Computed values

NdH2I in R-3m was studied in r2SCAN+rVV10, where its volume equals 19.4 Å³/atom.
Pd14AgSb in P4/mmm was studied in BEEF-vdW, where its volume equals 16.2 Å³/atom.
When SiS2 (I-42d) is measured, the volume is 21.34 Å³/atom (diffraction). Within r2SCAN, tetragonal SiS2 in I-42d is found to have a volume of 22.3 Å³/atom.
GaWBr6 in F-43m was studied in HSE06, where its volume equals 34.1 Å³/atom.
Ni3BiO6 in Pbcm was studied in r2SCAN+U+rVV10, where its volume equals 10.3 Å³/atom.
Within r2SCAN, Au2MgBa in R-3m is found to have a volume of 27.0 Å³/atom.
1T-HfS2 in P-3m1 was studied in r2SCAN+rVV10, where its volume equals 22.2 Å³/atom.
MoPd4 in R-3m (+0.75% biaxial strain in the (0001) plane) was studied in MEAM (force field), where its volume equals 15.0 Å³/atom.
Sn3Pt7 in C2/m was studied in r2SCAN, where its volume equals 16.9 Å³/atom.
Within r2SCAN+U, TiCrLiO4 in Imma is found to have a volume of 10.3 Å³/atom.
When TiCaO3 (Pnma) is measured, the volume is 11.17 Å³/atom (diffraction). Within vdW-DF2, orthorhombic TiCaO3 in Pnma is found to have a volume of 11.9 Å³/atom.
In experiments on C16H4Cl4N4 (P-1), the volume is 12.89 Å³/atom (296 K, diffraction). C16H4Cl4N4 in P-1 was studied in r2SCAN+D3(BJ), where its volume equals 12.5 Å³/atom.